Computed values

crystal & symmetry & theory & remark & magnetic ions' share of the states at the poorer edge of the gap by DMFT, taken as 0 if there is no gap or a wide band sets it [%] & electronic heat capacity coefficient by DMFT [mJ/(mol K²)] & experimental value \\
\hline
monoclinic Ca$_2$NiC$_2$ & C2/c & PBEsol+DMFT at 600 K with a fixed double counting & - & 0.00 & 7.20 & - \\
orthorhombic TaNiP & Pnma & r2SCAN+DMFT at 600 K with a fixed double counting & - & 0.00 & 0.654 & - \\
Dy4NiTl & F-43m & PBEsol+DMFT at 600 K with a fixed double counting & 4f levels left out & 0.00 & 15.48 & - \\
cubic MnGa$_4$ & Im$\bar{3}$m & r2SCAN+DMFT at 600 K with a fixed double counting & - & 0.00 & 17.0 & Sommerfeld coefficient 9.15 mJ/(mol K²) (at low temperatures, by relaxation calorimetry, on several crystals glued together) \\